Calculated properties

monoclinic CdZn₃W₄O₁₆ (P2, no. 3) by r²SCAN+D3(BJ)-ATM (remark: doubtful: it includes the strain energy of another functional's geometry) => E_f -2.13 eV per atom
Y3ScIn4 (Im-3m) by DFT-HSE06 (remark: doubtful: it includes the strain energy of another functional's geometry) => E_f -0.54 eV per atom
orthorhombic La₂Pd₃ (Cmce, no. 64) by DFT-r2SCAN => E_f -0.80 eV per atom
Ti₀.₉₃₈V₀.₀₆₂O₂ (Pbca, no. 61), disordered solid solution by DFT-r2SCAN => E_f -3.27 eV per atom
NiS (P-3m1) by r²SCAN+rVV10 => E_f -0.39 eV per atom [experiment: NiS (millerite, R3m): formation enthalpy = -82 kJ/mol (298.15 K)]
tetragonal Ru₂ZnAl₃ (P4/mmm, no. 123) by DFT-r2SCAN => E_f -0.59 eV per atom
orthorhombic Fe₂CoNiGe₈ (Immm, no. 71) by DFT-HSE06 (remark: doubtful: it includes the strain energy of another functional's geometry) => E_f 0.17 eV per atom
TiNb2Mo5 (I4/mmm) by vdW-DF3-opt1 (remark: doubtful: it includes the strain energy of another functional's geometry) => E_f -0.12 eV per atom
orthorhombic KTl₂F₇ (Cmmm, no. 65) by DFT-r2SCAN => E_f -2.24 eV per atom
NaY2Te3 (Immm) by r²SCAN+rVV10 => E_f -1.56 eV per atom
Sc2BiSbTe6 (Cm), sheet, 1 layer by PET-OMAD-S+D3(BJ) (machine-learned potential) => E_f -0.54 eV per atom
spinel Ni₂GeO₄ by r²SCAN+U => E_f -1.59 eV per atom
rhombohedral BaCa₃Ni₆Cu₂ (R3m, no. 160) by DFT-r2SCAN => E_f -0.02 eV per atom
PtGa (P213) by DFT-r2SCAN => E_f -0.68 eV per atom [experiment: formation enthalpy = -115 kJ/mol (by direct synthesis calorimetry)]
trigonal AuPd₂InSn₂ (P3̄m1, no. 164) by DFT-PBEsol => E_f -0.30 eV per atom
Bi₀.₅La₁.₅O₂Te (I4/mmm, no. 139), disordered solid solution by DFT-r2SCAN => E_f -2.71 eV per atom